Calculated properties

Co3Al2Si [P-3m1, #164] by GGA-PBE -> ΔE_f -0.57 eV per atom
IrAsP [P21/c, #14] by r²SCAN -> theoretical density 10.07 g/cm3, energy of cohesion 5.10 eV per atom
HfZrGeBr2 [P3m1] by r2SCAN+rVV10 -> ΔE_f -1.16 eV per atom
LiCuSbO4 [P2/c, #13] by r²SCAN -> magnetization M 0.00 μB per atom
Ni4SiB [P-6] by GGA-PBEsol -> magnetization M 0.00 μB per atom
ScMg5Au4 [P4/m, #83] by r²SCAN -> bulk modulus B_0 82 GPa
Ba2YF7 [P21, #4] by r²SCAN -> magnetization M 0.00 μB per atom
cristobalite-type BAsO4 by PBE0@PBE -> computed band gap 7.13 eV
hexagonal-diamond Ge [P63/mmc, #194] by GGA-PBEsol -> Voigt–Reuss–Hill shear modulus 46.12 GPa, Hill-averaged Young's modulus 112.2 GPa, C11 132.6 GPa, C12 37.23 GPa, C13 25.39 GPa, C33 153.5 GPa [observed: Ge (Fd-3m): shear modulus 54.5 GPa (isotropic aggregate from single-crystal elastic constants), Young's modulus 133 GPa (single crystal, 298 K, whisker, along its axis)]
Tl2Sb [Pnma, #62], spin polarization neglected by r²SCAN -> volume per atom 32.0 Å^3/atom
Ba2LaBiO6 [I4/m, #87] by HSE -> computed direct band gap 3.79 eV [observed: Ba2LaBiO6 (C2/m): band gap 1.6 eV (optical absorption)]
OsO2F [Imma] by r²SCAN -> ΔE_f -1.27 eV per atom